Simulation summary

As measured, Ta (Im-3m) has a linear thermal expansion coefficient of 6.5 10⁻⁶/K (300 K, experiment column), a Grüneisen parameter of 1.75 (from cV/beta extrapolated to 0 K), a heat capacity of 25 J/(mol K) (293 K, listed as c_v) and a standard entropy of 41.5 J/(mol K) (298.15 K, evaluated compilation). Within PET-OMAD-S (machine-learned potential), cubic Ta (space group Im-3m) is found to have an average linear thermal expansion coefficient at room temperature of 7.894 ppm/°C, a heat-capacity-weighted average of the mode Grüneisen parameters at room temperature of 1.836, a Cp at room temperature of 24.65 J/(mol K) and an entropy at 298.15 K of 43.34 J/(mol K). In the lab, CaTe (Fm-3m) shows a standard entropy of 77 J/(mol K) (cubic). rock salt CaTe (space group Fm-3m) was studied in PBEsol, where its average linear thermal expansion coefficient at room temperature equals 15.57 ppm/°C, its heat-capacity-weighted average of the mode Grüneisen parameters at room temperature equals 1.479, its Cp at room temperature equals 49.22 J/(mol K) and its entropy at 298.15 K equals 80.98 J/(mol K).